Calculated properties

[rVV10] olivine-type LiNiPO4: computed band gap = 1.6 eV [experiment: optical gap = 5.1 eV (powder, main absorption edge in diffuse reflectance)]
[r²SCAN+rVV10] C8H9N3S (P2_1, no. 4): hole mass (along a) = 2.8 m_e, hole mass (along b) = 33 m_e, hole mass (normal to the ab plane) = 45 m_e
[r²SCAN with HSE06 band edges] Y2OS2 (P21/c), N on O's site: unpaired electrons (charge +3) = 0.00, unpaired electrons (charge +2) = 1, unpaired electrons (charge +1) = 0.00, unpaired electrons (charge -1) = 0.00
[DFT-r2SCAN] β-Sn (I41/amd), -3% uniaxial strain along [110]: density of states within about 0.2 eV of the Fermi level = 0.438 states/eV per atom, mean Fermi velocity = 13.17 10⁵ m/s, Drude plasma energy (mean over directions) = 8.939 eV, resistivity times mean free path, ρλ (mean over directions) = 8.880 10⁻¹⁶ Ω m², energy relative to the unstrained cell = 6.114 meV/atom, uniaxial stress, positive in tension = -2.592 GPa
[DFT-HSE06] RbOsH2Cl8 (P-1, no. 2): computed band gap = 2.3 eV
[SOGGA11] Zr3Ti3Ge2P (P-62m, no. 189), neutral Ti-site vacancy, 27-atom supercell, referenced to the pure elements (remark: doubtful: it includes the strain energy of another functional's geometry): formation energy = 2.4 eV
[r²SCAN+rVV10] C14H6F8Si (C2/c): nearest neighbours (C–H) = 1.09 Å, nearest neighbours (C–F) = 1.33 Å, nearest neighbours (C–C) = 1.37 Å, nearest neighbours (Si–C) = 1.86 Å
[DFT-r2SCAN] Pb2Sn2MgTe5 (lead tin magnesium telluride) (R3m, no. 160): electron effective mass = 0.15 m_e
[r²SCAN+rVV10] Y6Rh2Te3S (C2/m): elastic constant (C46) = 11.4 GPa
[PET-OMat-S (machine-learned potential)] Lu-Mn-Sn compound LuMn2Sn2 (I4/mmm, no. 139) (remark: not the ground state): shear modulus (Hill average) = 21.91 GPa, Young's modulus (Hill average) = 58.80 GPa, elastic constant C11 = 65.68 GPa, elastic constant C12 = 56.42 GPa, elastic constant C13 = 52.15 GPa, elastic constant C33 = 120.6 GPa
[r²SCAN shifted to the HSE06 gap] RaTcO3 (radium technetium oxide) (P6_3/mmc, no. 194): refractive index at long wavelengths = 2.44, electronic permittivity = 5.95, refractive index at 589 nm = 2.63, birefringence at long wavelengths = 0.231, birefringence at 589 nm = 0.320, Abbe number = 8.0
[DFT-r2SCAN] Sr-Pd-Sn compound Sr2Pd5Sn4 (Fmmm, no. 69): states at Fermi level with spin-orbit coupling = 0.57 per eV per atom
[r²SCAN+rVV10] Pt(001) bonded to molybdenum disilicide-structured WSi2(001) (remark: this method failed its lab check): work of separation = 5.26 J/m², work of adhesion (at most twice the metal's surface energy) = 5.00 J/m², contact angle = 0 degrees
[DFT-r2SCAN] W-Rh compound WRh3 (P6_3/mmc, no. 194), absolute temperature 600 K: median free path (heat carriers) = 9.7 nm, median speed (heat carriers) = 2.3 km/s, median lifetime (heat carriers) = 4.9 ps
[r²SCAN+rVV10] melt-quenched amorphous Al0.58Zr0.35Hf0.07O1.71 (remark: a learned potential made the glass; this method failed its lab check; its conductivities tend to be low): Allen-Feldman thermal conductivity (100 K) = 0.453 W/(m K), Allen-Feldman thermal conductivity (150 K) = 0.692 W/(m K), Allen-Feldman thermal conductivity (200 K) = 0.878 W/(m K), Allen-Feldman thermal conductivity (250 K) = 1.02 W/(m K), Allen-Feldman thermal conductivity (400 K) = 1.24 W/(m K), Allen-Feldman thermal conductivity (500 K) = 1.32 W/(m K)
[DFT-r2SCAN] Ir2Si (Pnma): rms displacement along one axis at 0 K (Ir) = 0.027 Å, rms displacement along one axis at 0 K (Si) = 0.045 Å
[r²SCAN+U] TiW(PO4)3 (R3c, no. 161): electron mass (in the ab plane) = 11 m_e, electron mass (along c) = 5.2 m_e
[DFT (LDA)] MnO4 (P2/m), spins ferromagnetic: magnetic moment = 0.2 μB/atom
[DFT-r2SCAN] Sr5Ga5Si (P-6m2): nearest neighbours (Ga–Ga) = 2.64 Å, nearest neighbours (Sr–Ga) = 3.23 Å, nearest neighbours (Sr–Si) = 3.29 Å
[DFT-r2SCAN] Ti2FeIrSb2 (titanium iron iridium antimonide) (R3m, no. 160): electrons per atom (filled shells, Sb 5s) = 1.6, band centre from the Fermi level (filled shells, Sb 5s) = -10.28 eV, electrons per atom (filled shells, Sb 5p) = 3.7, band centre from the Fermi level (filled shells, Sb 5p) = -3.76 eV
[r²SCAN+SOC] TiSi2O6 (C2/c, no. 15), p-type transport: highest power factor over relaxation time (300 K) = 12 ×10¹⁰ W/(m K² s), highest power factor over relaxation time (600 K) = 18 ×10¹⁰ W/(m K² s), highest power factor over relaxation time (900 K) = 22 ×10¹⁰ W/(m K² s)
[DFT-HSE06] SrMnF6 (strontium manganese fluoride) (R-3m, no. 166), (10-10) surface plane, F termination above 2 F and SrMn, from the bulk band edges: surface electron affinity = 5.8 eV
[DFT-r2SCAN] In2HfS3 (indium hafnium sulfide) (P2_1/m, no. 11): density = 5.48 g/cm³, energy above competing phases = 29 meV/atom, cohesive energy = 4.45 eV/atom
[r²SCAN+rVV10] MgSb2S4 (C2/m), at 300 K: lattice thermal conductivity (a) = 2.1 W/(m K), lattice thermal conductivity (b) = 6.3 W/(m K), lattice thermal conductivity (c) = 1.4 W/(m K)